We ran GGA-PBEsol on C15 ZrV2 (at the lattice parameters of ZrMo2) and found that its mean distance to the closest neighbouring atom is 2.816 Å and its average distance from the V site to its 6 nearest neighbors is 2.662 Å.
When Li2MnI4 [I-42m] is calculated with r²SCAN+U (remark: the magnetic order is undecided), the maximum local magnetic moment is 4.54 Bohr magnetons, the spontaneous magnetization is 0.23 T and the energy of the lowest non-ferromagnetic order relative to the ferromagnetic state is 0.0 meV per magnetic atom.
When tetragonal NbRuPtIr [P4mm, No. 99] is calculated with GGA-PBEsol, the ΔE_f is -0.22 eV per atom.
We ran r²SCAN+U on Zn2CrO4 [Fd-3m] and found that its cell volume per atom is 10.4 Å^3/atom.
When tetragonal BaGa3Sn [I4mm, No. 107] is calculated with r2SCAN meta-GGA, the phonon-limited resistivity along the most conductive direction at 300 K is 14.41 μΩ-cm, the electrical resistivity anisotropy ratio (max/min) is 8.07, the phonon-limited resistivity at 77 K from the Ziman formula (r2SCAN) is 4.13 μΩ-cm, the temperature coefficient of the phonon-limited resistivity at 300 K in r2SCAN is 0.346 % per K, the Drude mean free time of electrons at 300 K from the r2SCAN functional is 10.4 fs and the ħω_p (r²SCAN) is 4.80 eV.
When V3Sb [Pm-3n] (on the lattice of Nb3Sb) is calculated with GGA-PBEsol, the minimum optical phonon frequency ω_min at the Γ point (imaginary modes negative) is -101.8 cm⁻¹.
We ran r2SCAN meta-GGA on triclinic KCu3Te2 [P-1, No. 2] and found that its cell volume per atom is 23.4 Å^3/atom. As measured, KCu3Te2 (C2/m) has a volume of 23.66 Å³/atom (diffraction).
When Li4CaZnFe4O10 [Cm] is calculated with r2SCAN meta-GGA, the net magnetization is 0.00 μB/atom.
We ran GGA-PBEsol on Ga2BP3 [P3m1] and found that its directionally averaged hole effective mass (harmonic mean) is 0.240 mₑ, its Voigt–Reuss–Hill shear modulus is 65.28 GPa, its Young's modulus (Voigt–Reuss–Hill average) is 160.9 GPa, its elastic modulus C11 is 183.1 GPa and its elastic modulus C12 is 54.27 GPa.
We ran r²SCAN+rVV10 on CsAg2NbS4 [I-42m] and found that its cell volume per atom is 25.9 Å^3/atom.
When rhombohedral Li5Zn2 [R-3m, No. 166] is calculated with GGA-PBEsol, the electrical resistivity at 300 K is 19.0 μΩ-cm.
We ran PET-MAD-S 1.6 (machine-learned potential) on rhombohedral Pb2CGe [R3m, No. 160] and found that its minimum optical phonon frequency ω_min at the Γ point (imaginary modes negative) is 23.69 cm⁻¹.
We ran revPBE+D3(BJ) on fluorite-type lutetium dihydride [Fm-3m, No. 225] and found that its calculated VBM–CBM gap is 0.00 eV. Measurements on it find a band gap of 0 eV (a metal, no gap).
When rhombohedral NaSn2Sb2 [R-3m, No. 166] is calculated with r²SCAN+rVV10, the cell volume per atom is 30.2 Å^3/atom.
We ran r²SCAN+rVV10 on CsPd2Bi4 [P4/mmm] and found that its net magnetization is 0.00 μB/atom.
We ran a learned potential, quasi-harmonic to first order, on a structure that the potential relaxed and DFT didn't on cubic Y2RuAl [Fm-3m, No. 225] and found that its axial thermal expansivity (1/c)(dc/dT) at 300 K from an ML potential is 9.1 10⁻⁶/K.
We ran GFN1-xTB (tight binding) on cubic aluminum phosphide (ε_biax = +1% in the (001) plane, all other strains zero) and found that its strain-induced change in total energy is 1.984 meV per atom and its ⟨σ_∥⟩ (tension positive) is 1.429 GPa.
When orthorhombic CoCl2 (cobalt(II) chloride) [Imma, No. 74] is calculated with HSE06 hybrid DFT, the calculated min. direct gap is 3.94 eV. When CoCl2 (R-3m) is measured, the optical gap is 3.35 eV (single crystal, charge-transfer absorption edge).
When triclinic PbPdF8 [P-1, No. 2] is calculated with r²SCAN with spin-orbit coupling, the valence-band-edge spin splitting calculated with r²SCAN is 0.000 meV, the Rashba parameter at the VBM (r2SCAN) is 0.00 eV Å, the r2SCAN spin splitting at the conduction band minimum is 0.000 meV, the Rashba coupling strength α_R at the bottom of the conduction band in r2SCAN is 0.00 eV Å and the valley splitting energy at the top of the valence band with the r2SCAN meta-GGA is 0.000 meV.
We ran TASK on Ca6AsP2I3 [C2/m] and found that its directionally averaged hole effective mass (harmonic mean) is 0.839 mₑ.
When cubic TiAuGa [F-43m, No. 216] is calculated with r2SCAN meta-GGA, the cell volume per atom is 18.4 Å^3/atom.
When brizziite (sodium antimonate) is calculated with GGA-PBEsol, the ε(0) is 7.8.
We ran PET-OMAD-S (machine-learned potential) on tetragonal SnSi3 [P-4m2, No. 115] and found that its cell volume per atom is 23.2 Å^3/atom.
We ran HSE06@PBE on BN [F-43m] and found that its calculated minimum vertical band gap is 10.57 eV. In experiments on BN (hexagonal (layered), P63/mmc), the smallest direct gap is 6.42 eV (film, 300 K, photocurrent excitation spectroscopy).
We ran SevenNet-0+D3(BJ) (machine-learned potential) on a sheet of trigonal CaH2O2 [P-3m1, No. 164] (2-layer slab) and found that its cleavage energy is 0.49 J/m^2.
We ran r²SCAN+rVV10 on tetragonal La2YGa [P4/mmm, No. 123] and found that its net magnetization is 0.00 μB/atom.
We ran GGA-PBEsol on 2H-SiC [P63mc] (-1.5% biaxial strain in the (10-10) plane) and found that its c is 4.975 Å, its crystal density is 3.296 g cm⁻³, its mean distance to the closest neighbouring atom is 1.868 Å, its minimum distance from C to its nearest neighbors is 1.868 Å, its longest C–neighbour distance in the first coordination sphere is 1.878 Å and its lattice strain Δd/d_0 of the (10-10) planes is 0.522 %. In the lab, unstrained SiC (2H, P63mc) shows a = 3.076, c = 5.058 Å and a density of 3.214 g/cm³.
When rock-salt ZrN [Fm-3m] is calculated with GGA-PBEsol, the electrical resistivity at 300 K is 11.3 μΩ-cm. As measured, it has a resistivity of 21 μΩ cm (fcc).
When tetragonal ScCu2Si2 [I4/mmm, No. 139] is calculated with PBEsol, Reuss's bound at 300 K, the B_R (300 K, PBEsol) is 126 GPa.
We ran GGA-PBE on Sr4V3O9 [Immm] and found that its bulk modulus is 128 GPa.
We ran PBE0@PBE on trigonal PbSb2O6 (lead metaantimonate) [P-31m, No. 162] and found that its calculated VBM–CBM gap is 3.83 eV. In experiments on it, the band gap is 3.54 eV (powder, UV-vis diffuse reflectance).
When rhombohedral Ga2BN3 [R3, No. 146] is calculated with r2SCAN meta-GGA, the calculated minimum vertical band gap is 3.014 eV.